Computed values

* ordered Si0.5Sn0.5 (Imm2, #44): PBEsol θD from the mean sound velocity 275.8 K
* Ga2Mn2Se5 (P-3m1, #164): r2SCAN+rVV10 max. atomic moment 4.32 Bohr magnetons, μ_0M_s 0.00 T, E(lowest non-FM order) − E(FM) -46 meV per magnetic atom
* wurtzite AlN (P63mc), at 1.5 GPa: PBEsol frequency of the lowest Γ-point optical mode (negative values denote imaginary frequencies) 235.5 cm-1, lattice thermal conductivity (κxx + κyy + κzz)/3 at 300 K 328.3 W m-1 K-1, κL (⊥ c, 300 K) 340.6 W m-1 K-1, lattice thermal conductivity parallel to c (300 K) 303.6 W m-1 K-1, mean phonon thermal conductivity κph at 300 K, excluding phonon-isotope scattering 328.7 W m-1 K-1; vs measured: AlN (2H, P63mc) at ambient pressure: thermal conductivity 2.85 W/(cm K); AlN (P63mc) at ambient pressure: thermal conductivity 260 W/(m K) (substrate ceramic), thermal conductivity 285 W/(m K) (295 K)
* PdCaSb (Pnma, #62): r²SCAN E_f -1.0 eV atom⁻¹
* NiNbSi (F-43m, #216): MACE-MPA-0 (machine-learned potential) incompressibility 176 GPa
* sinoite (Si2N2O): WC conduction-band effective mass 0.46 mₑ
* Sr2MnO3(OH) (P21): r2SCAN+U average volume per atom 13 Å^3/atom
* Zr2Si2AsTe (P4mm): r2SCAN+rVV10 net magnetic moment μ 0.0 μB per atom
* wurtzite ZnO: vdW-DF-cx average volume per atom 12 Å^3/atom; vs measured: volume 11.90 Å³/atom (298 K, diffraction)
* Ni2B (I4/mcm, #140): PBE shear elastic modulus 101.3 GPa, Young modulus 268 GPa
* Cs2Ge2IBr5 (Pm): r2SCAN+rVV10 highest hole effective mass in any crystal direction 0.20 mₑ, energy separation between the highest and second-highest valence bands at the VBM k-point 1.54 eV, minimum CB to CB+1 separation ΔE_min around the CBM 0.15 eV, minimum VB1–VB2 splitting over states near the VBM 1.44 eV, abs(Ec↑ − Ec↓) 0.00 eV, magnitude of the exchange splitting of the valence band edge 0.00 eV
* pyrite-type IrO2(001) slab, 4.9 Å film: PBEsol ⟨dNN⟩ 1.904 Å, film thickness t from the outermost nuclear positions 3.873 Å, smallest interatomic separation 1.869 Å
* Hg3Mg4P2 (P-3m1, #164): PBEsol E_f -0.2 eV atom⁻¹
* BiAsS3 (R3c): HSE06+D3 average volume per atom 24 Å^3/atom
* PbMgI4 (P-3m1), (0001) surface: r2SCAN+rVV10 surface energy per unit area 0.1 J/m2
* C (Fd-3m, #227), +1.6% uniaxial strain along [001], other dimensions held: RPBE (remark: without LO-TO splitting) maximum zone-center phonon frequency (no LO-TO splitting) 1263 cm-1; vs measured: unstrained C (diamond, Fd-3m): highest zone-centre phonon 1332 cm⁻¹ (single crystal, T2g, Raman)
* Ir2CdB2 (Fddd): PBE E_f -0.2 eV atom⁻¹
* CsPdH (Cmcm): HSE06 calculated minimum direct energy gap 2.14 eV
* orthorhombic SiS2 (Ibam), +1.2% uniaxial strain along [100]: MACE-MPA-0+D3(BJ) (machine-learned potential) average volume per atom 24 Å^3/atom; vs measured: unstrained SiS2 (Ibam): volume 24.65 Å³/atom (diffraction)
* beta-NaN3, started as R3m: PBEsol frequency of the lowest Γ-point optical mode (negative values denote imaginary frequencies) 123.8 cm-1
* AcB6 (Pm-3m, #221): PBEsol phonon-limited electrical resistivity at 300 K in the lowest-resistivity direction 4.87 uOhm cm, ratio of the resistivity along the least conductive direction to that along the most conductive 1.00, electron-phonon resistivity at 77 K in the Ziman approximation 0.59 uOhm cm, phonon-limited temperature coefficient of resistivity α (300 K) 0.50 % per K, Drude relaxation time at 300 K 29.5 fs, DFT-PBEsol intraband plasma frequency 5.84 eV
* TiSn2Ba3O9 (P4/mmm, #123), -1.6% biaxial strain in the (100) plane: PBEsol strain energy 7.900 meV atom⁻¹, average in-plane stress (tensile positive) -5.740 GPa
* Na2CsSb (Fm-3m, #225): AFQMC on the volume (against r2SCAN+rVV10) AFQMC volume correction 0.1 %
* LuNi2Ga2 (I4/mmm): PET-OMat-S (machine-learned potential) frequency of the lowest Γ-point optical mode (negative values denote imaginary frequencies) 87.43 cm-1
* TlSbO3 (Fd-3m, #227): r²SCAN net magnetic moment μ 0.0 μB per atom
* BaIr6B3 (P-6m2): r²SCAN density 14.15 g/cm³, energy above the convex hull of competing phases 245 meV atom⁻¹, E_coh per atom 6.46 eV atom⁻¹, density of states at the Fermi level 0.62 per eV per atom
* Tl3Ca7N2 (Cmmm, #65): r²SCAN net magnetic moment μ 0.0 μB per atom
* Sr impurity in 400-nm-thick Ga20In16N36 with a doping concentration of 4 × 10¹⁷ cm⁻³: VASP (PBE+U) defect level above the VBM 0.7507 eV, log10(τ_SRH) -8.77 s, open-circuit voltage 1.30 V, η 5.53 %
* molybdomenite (PbSeO3): PW91 calculated band-gap energy 2.8 eV; vs measured: band gap 3.17 eV
* SnTiSe4 (C2/m, #12), ultrathin sheet, 3 layers: LDA DOS within ~0.2 eV of EF 0.277 states/eV per atom
* Ni2YB2C (I4/mmm, #139), -1% biaxial strain in the (001) plane: MACE-MPA-0 (machine-learned potential) average volume per atom 11 Å^3/atom
* YAsTe (P4/nmm): r²SCAN density 6.39 g/cm³, energy above the convex hull of competing phases 50 meV atom⁻¹, E_coh per atom 4.40 eV atom⁻¹, density of states at the Fermi level 0.33 per eV per atom